Calculated properties

formula, symmetry, system, experiment, functional, remark, result
1T-NbS₂, -, -, -, LDA (VWN), doubtful: it includes the strain energy of another functional's geometry, ΔE relative to R3m 30.72 meV per atom
tetragonal Sr₂MgPt₃Si₄, "P4̄m2, no. 115", -, -, r2SCAN, -, free-carrier plasma energy without interband screening 4.81 eV; minimum unscreened plasma energy over polarizations 3.58 eV; lowest volume plasmon energy E_p 15.66 eV; localised surface plasmon Q factor (−ε_1/ε_2) for 633 nm light 0.68; α_s (opaque sample) 39 %; visible light transmission (VLT) through a 10 nm film 41 %
tetragonal Pb₉TiO₁₁, "P4, no. 75", -, -, r2SCAN+rVV10, -, atomic volume 18 A^3/atom
orthorhombic ZnPb₂S₃, "Immm, no. 71", -, -, r2SCAN, -, atomic volume 23 A^3/atom
MnIrSn, F-43m, -, -, "BEEF-vdW, with its ensemble's spread", -, enthalpy of formation -0.2 eV atom⁻¹
TaNbWMo, P4mm, -, -, LDA, doubtful: it includes the strain energy of another functional's geometry, enthalpy of formation -0.1 eV atom⁻¹
tetragonal InSn₂Se₃, "I4/mmm, no. 139", -, -, r2SCAN+rVV10, -, average QTAIM atomic volume of In 21.7 Å^3; average QTAIM atomic volume of Sn 23.2 Å^3; average QTAIM atomic volume of Se 29.7 Å^3
triclinic Na₂BeGeSe₃S, "P1, no. 1", -1.5% biaxial strain parallel to (001), -, PBEsol, -, theoretical min. direct gap 2.171 eV
monoclinic K₂BaThTe₄, "P2/m, no. 10", -, -, r2SCAN+rVV10, -, "m*_h,b 0.42 m0; hole effective mass at 3° from the normal to the bc plane 1.1 m0; m_h* (3° from c) 2.8 m0"
FeCoIr3, R3m, -, -, r2SCAN, -, magnetic moment per atom 0.2 μB per atom
hexagonal ZrNi₂Ga₃, "P6/mmm, no. 191", -, -, r2SCAN, -, real dielectric function ε_1(633 nm) 5.0; ε″(633 nm) 20
orthorhombic In₃Se₂, "Fdd2, no. 43", -, -, r2SCAN+rVV10, -, PDOS(E_F) of indium 5s orbitals per eV per atom of In 0.10; PDOS(E_F) of indium 5p orbitals per eV per atom of In 0.070; PDOS(E_F) of selenium 4p orbitals per eV per atom of Se 0.11
CoNiAg, P3m1, -, -, SevenNet-0 (machine-learned potential), -, atomic volume 13 A^3/atom
Rb3TaS4, Pnma, -, -, r2SCAN and r2SCAN+rVV10, -, electronic part of the relative permittivity (ε_el) 3.44; lattice contribution to the permittivity ε_latt 3.67; index of refraction (n) 1.86; Δn 0.023; normal-incidence reflectivity from ε_∞ 0.090; α_e 27.0 Å³ per formula unit
monoclinic Sc₄W₂Sn₃C₃, "C2/c, no. 15", -, -, r2SCAN, -, Fermi-level DOS including spin-orbit effects 0.23 per eV per atom
rhombohedral Na₄Mn₃PaSe₈, "R3̄m, no. 166", -, -, HSE06, -, theoretical energy band gap 0.0 eV
tetragonal Cu₁₂Ga₃Al, "P4/mmm, no. 123", -, -, r2SCAN, -, Im ε_inter at ħω = 0.5 eV 46; Im ε_inter at ħω = 0.75 eV 12; Im ε_inter at ħω = 1 eV 4.2; Im ε_inter at ħω = 1.25 eV 2.5; Im ε_inter at ħω = 1.5 eV 2.8; Im ε_inter at ħω = 2 eV 8.4
rhombohedral SrCaPdAl, "R3m, no. 160", -, -, r2SCAN+rVV10, -, CIELAB lightness 83; a* (CIELAB colour) 4; colour coordinate b* 3; C*_ab 5
tetragonal Rb₃PtH₅, "P4/mbm, no. 127", -, -, r2SCAN, -, static dielectric constant 9
ZrIrAs, P-62m, -, -, HSE06, doubtful: it includes the strain energy of another functional's geometry, enthalpy of formation -1.0 eV atom⁻¹
Imm2 Cu2GeTe3(121) on Fd-3m NdPt2(111), -, -, -, r2SCAN+rVV10, -, shortest distance across the interface 2.40 Å
triclinic Sc₃WMn₈, "P1, no. 1", -, -, r2SCAN, -, magnetic moment per atom 0.0 μB per atom
rhombohedral Sr₃ScIrO₆, "R3̄c, no. 167", -, -, r2SCAN, -, electron density-of-states effective mass 3.6 m0; effective DOS N_c (T = 300 K) 1.7e+20 per cm³; spacing of the two lowest CBs 0.22 eV; hole mass 2.2 m0; hole density-of-states effective mass 2.5 m0; N_V (300 K) 1e+20 per cm³
trigonal C₈H₂I₃NO₄Pb, "P3₁, no. 144", -, -, r2SCAN+rVV10, -, in-plane (ab) hole effective mass 2.2 m0; effective mass of holes in the c direction 4.0 m0
monoclinic Bi₃Sb₂Br₅F₁₀, "C2/m, no. 12", -, -, r2SCAN+rVV10, -, magnetic moment per atom 0.0 μB per atom
LaB2C, R-3m, -, -, r2SCAN, -, shear modulus 103 GPa; elastic modulus (E) 249 GPa
trigonal Li₂O, "P3̄, no. 147", (112̄0) facet, -, r2SCAN, perhaps lowered by a distortion, specific surface energy 0.7 J/m^2
orthorhombic AuInTe₂, "Pccm, no. 49", -, -, r2SCAN+rVV10, -, single-layer ionisation potential 5.75 eV; 1L electron affinity 3.84 eV; vertical distance between the top and bottom atoms of a layer 3.35 Å; basal spacing of the crystal 5.00 Å; shortest interatomic distance between layers 3.69 Å
hexagonal GaAlTe₂, "P6̄m2, no. 187", n-type carriers, -, HSE06 with spin–orbit coupling, -, max. power factor/τ (T = 300 K) 9.8 ×10¹⁰ W/(m K² s); max. power factor/τ (T = 600 K) 23 ×10¹⁰ W/(m K² s); max. power factor/τ (T = 900 K) 48 ×10¹⁰ W/(m K² s)
tetragonal CuO, "I4/m, no. 87", -, CuO (C2/c): volume = 10.13 Å³/atom (diffraction), PBEsol, -, atomic volume 11 A^3/atom
tetragonal Sr₂GaTaO₆, "I4/m, no. 87", strontium-site vacancy, -, r2SCAN with HSE06 band edges, further charges may be stable, unpaired electron count at charge +2 0.00; unpaired electron count at charge -1 1; unpaired electron count at charge -2 0.00
tetragonal CsMgP, "P4/nmm, no. 129", -, -, r2SCAN+rVV10, -, Cs 5p electron count per atom (filled states) 5.9; occupied Cs 5p band center relative to the valence band maximum -9.38 eV; P 3p electron count per atom (filled states) 5.0; occupied P 3p band center relative to the valence band maximum -1.24 eV